Computed values

compound  symmetry  system  method  result  lab value
CsSnSb  P63mc  -  HSEsol  calculated band gap 0.55 eV  -
Sn₂TeBr₂  R3̄m  -  rev-vdW-DF2  average volume per atom 33.5 Å³ per atom  -
VCdF₄  P2/c  -  r²SCAN+U  density 4.87 g/cc; energy relative to competing phases 38 meV/atom  -
ScBaGeH  P6̄m2  -  r2SCAN meta-GGA  average volume per atom 23.0 Å³ per atom  -
TaRhSr₂O₆  I4/m  -  r2SCAN meta-GGA  density 7.36 g/cc; energy relative to competing phases -32 meV/atom; cohesive energy (E_coh) 6.15 eV/atom  -
Cd₄Te₃Se  P4̄3m  -  Stillinger-Weber (force field)  bulk modulus B0 45 GPa  -
MgCu2-type SrAl2  Fd-3m  -  r2SCAN meta-GGA  density 3.34 g/cc; energy relative to competing phases 16 meV/atom; cohesive energy (E_coh) 3.28 eV/atom; density of states at the Fermi energy 0.44 per eV per atom  SrAl2 (orthorhombic, Imma): density 3.12 g/cm³
BeSbAs  Pna2₁  -  HSE06 hybrid DFT  calculated band gap 0.68 eV  -
CrSeI  Pmmn  start: r²SCAN  spin-polarised G0W0@r²SCAN  energy of the lowest unoccupied d state above the CBM (G0W0 from r2SCAN) 0.00 eV  -
BeCN₂  Cmc2₁  -  HSE06, of the electrons alone, at long wavelengths  optical anisotropy Δn 0.676; refr. index 2.189  -
AlBN₂  P4̄m2  -  PET-OMAD-S (machine-learned potential)  average volume per atom 8.1 Å³ per atom  -
NiY₆I₁₀  P1̄  -  r²SCAN+rVV10 with independent particles and HSE06's gap  electronic contribution to the relative permittivity at the independent-particle level 7.48; spread in the absorption edge across light polarizations 0.05 eV; photovoltaic efficiency limit for an absorber thickness of 30 nm 11.5 %; α at λ = 589 nm 1.66 per μm  -
Zr₂KTe₃  P6̄m2  -  r²SCAN+rVV10  solar-weighted absorptance of a planar surface 58 %; plasmonic quality factor −ε1/ε2 at 633 nm 0.00; power reflection coefficient at 633 nm 35 %  -
Zn₄KAs₃  R3̄m  -  r²SCAN+rVV10  magnetic moment 0.00 μB/atom  -
InBr  Cmcm  on the lattice of InI  DFT (PBEsol)  calculated band gap 1.21 eV  InBr (Cmcm): band gap 2.13 eV (an indirect exciton gap, at 2 K, by wavelength-modulated absorption, on a single crystal)
TaSi2C3  I-4m2  on the lattice of TiSi2C3  DFT (PBEsol)  electronic DOS in a window of about ±0.2 eV centered on the Fermi energy 0.357 states/eV per atom  -